Calculations on CaEuNBr [R3m] with r²SCAN shifted to the HSE06 gap yield a long-wavelength limit of the optical refractive index n∞ of 2.54, an electronic contribution to the dielectric constant of 6.47, a RI at 589 nm of 2.54, a double refraction at long wavelengths of 0.252, a birefringence at a wavelength of 589 nm of 0.070 and a direct absorption onset at α = 1 μm⁻¹ of 1.52 eV. With r²SCAN+rVV10, we obtain for Cs2Y6N2Te7 [C2/m] an average Bader volume of Cs of 39.5 Å^3, an average Bader volume of Y of 15.9 Å^3, an average Bader volume of N of 17.0 Å^3 and an average Bader volume of Te of 49.0 Å^3. With r2SCAN meta-GGA, we obtain for AmMg3P3 [#194] a heat of formation of -0.95 eV/atom. Calculations on YAu3In [#59] with r2SCAN meta-GGA yield an electronic DOS at the Fermi energy of 0.36 per eV per atom. Calculations on TiTaSe4 [#10] with r²SCAN+rVV10 yield an interband contribution to ε2 at 3 eV of 4.0 and an interband contribution to ε2 at 5 eV of 8.7. Calculations on VMnRuRh [#216] with r2SCAN meta-GGA yield a μ0M of 1.05 T and an electron spin polarisation at εF of 0.0 %. With r2SCAN meta-GGA, we obtain for MnGe [P6/mmm] a normalized volume derivative of the magnetic moment, (V/M)(dM/dV) of 0.84 and a bulk modulus of elasticity of 131 GPa. Experimentally, MnGe (cubic B20, P213) has a bulk modulus of 106 GPa (powder, neutron diffraction under pressure). Calculations on NiSnOS [#2] with r2SCAN meta-GGA (remark: Some of its fitted couplings may be false, so none of these values can be relied on) yield a paramagnetic Curie temperature θp of -599 K. With r²SCAN shifted to the HSE06 gap, we obtain for Ag2Zn(SCN)4 [#15] a direct absorption onset at α = 1 μm⁻¹ of 4.33 eV, a computed E_onset − Eg of 0.07 eV, a direct absorption onset at α = 10 μm⁻¹ of 4.71 eV, a linear absorption coefficient (direct transitions, 589 nm) of 0.00 per μm and a η_max of an ideal 0.5 μm thick solar cell (direct transitions only) of 0.0 %. Calculations on the cubic Laves phase GdAl2(100) surface (half a layer of Gd termination above 2 Al) with r2SCAN meta-GGA yield a Gd surface-atom displacement along the outward normal, referenced to the slab center of -0.11 Å. With r2SCAN meta-GGA, we obtain for Zr2Pb [Pnma] a theoretical density of 9.35 g/cm3, an energy above the convex hull of competing phases of 12 meV per atom, a cohesive energy per atom of 5.05 eV/atom and an electronic DOS g(EF) of 0.70 per eV per atom. With r²SCAN with HSE06 band edges, we obtain for a Pt antisite on the Ti site in Ba4PtTi2O10 [#64] (growth conditions most conducive to defect formation) (remark: further charges may be stable) an E_f(q = 0, EF = E_VBM) of 0.00 eV.